DFT results

Within PET-OMAD, quasi-harmonic to first order, at constant pressure (on a structure that the potential relaxed and DFT didn't), CsWSbO6 (#46) is found to have a heat capacity at constant pressure at 300 K by a learned potential of 173.7 J/(mol K).
Experimentally, LiCoO2 (R-3m) has a heat capacity of 71.56 J/(mol K) (298.15 K, adiabatic calorimetry). HT-LiCoO2 was studied in a learned potential, quasi-harmonic to first order, at constant pressure, on a structure that the potential relaxed and DFT didn't, where its heat capacity at constant pressure at 300 K by a learned potential equals 70.8 J/(mol K).
skutterudite NiP3 was studied in a learned potential, quasi-harmonic to first order, at constant pressure, on a structure that the potential relaxed and DFT didn't, where its heat capacity at constant pressure at 300 K by a learned potential equals 84.4 J/(mol K).
UW2B6 (#166) was studied in PET-OMat, quasi-harmonic to first order, at constant pressure, on a structure that the potential relaxed and DFT didn't, where its heat capacity at constant pressure at 300 K by a learned potential equals 145.8 J/(mol K).
Within a learned potential, quasi-harmonic to first order, at constant pressure, on a structure that the potential relaxed and DFT didn't, Li2YIn (Fm-3m) is found to have a heat capacity at constant pressure at 300 K by a learned potential of 90.4 J/(mol K).
Within a learned potential, quasi-harmonic to first order, at constant pressure, on a structure that the potential relaxed and DFT didn't, Na5Pt6Ge6 (#229) is found to have a heat capacity at constant pressure at 300 K by a learned potential of 413 J/(mol K).
Within a learned potential, quasi-harmonic to first order, at constant pressure, on a structure that the potential relaxed and DFT didn't, filled skutterudite CaOs4Sb12 is found to have a heat capacity at constant pressure at 300 K by a learned potential of 413 J/(mol K).
Within a learned potential, quasi-harmonic to first order, at constant pressure, on a structure that the potential relaxed and DFT didn't, MgPd3 (#221) is found to have a heat capacity at constant pressure at 300 K by a learned potential of 96.4 J/(mol K).
Within a learned potential, quasi-harmonic to first order, at constant pressure, on a structure that the potential relaxed and DFT didn't, La4Pt3 (#220) is found to have a heat capacity at constant pressure at 300 K by a learned potential of 174.3 J/(mol K).
PrPdCdZn3 (#187) was studied in a learned potential, quasi-harmonic to first order, at constant pressure, on a structure that the potential relaxed and DFT didn't, where its heat capacity at constant pressure at 300 K by a learned potential equals 149.4 J/(mol K).
Within a learned potential, quasi-harmonic to first order, at constant pressure, on a structure that the potential relaxed and DFT didn't, Pd7Ag4Ge6 (Im-3m) is found to have a heat capacity at constant pressure at 300 K by a learned potential of 422 J/(mol K).
Within PET-OMat, quasi-harmonic to first order, at constant pressure (on a structure that the potential relaxed and DFT didn't), CsCl-type NdZn is found to have a heat capacity at constant pressure at 300 K by a learned potential of 50.0 J/(mol K).
PrBr (P63/mmc) was studied in PET-OMat, quasi-harmonic to first order, at constant pressure (on a structure that the potential relaxed and DFT didn't), where its heat capacity at constant pressure at 300 K by a learned potential equals 51.8 J/(mol K).
Within a learned potential, quasi-harmonic to first order, at constant pressure, on a structure that the potential relaxed and DFT didn't, LuYCo4 (#216) is found to have a heat capacity at constant pressure at 300 K by a learned potential of 145.2 J/(mol K).
Ho2CrO6 (#15) was studied in a learned potential, quasi-harmonic to first order, at constant pressure, on a structure that the potential relaxed and DFT didn't, where its heat capacity at constant pressure at 300 K by a learned potential equals 175.5 J/(mol K).
Within a learned potential, quasi-harmonic to first order, at constant pressure, on a structure that the potential relaxed and DFT didn't, CaIr2SiP (#107) is found to have a heat capacity at constant pressure at 300 K by a learned potential of 112.5 J/(mol K).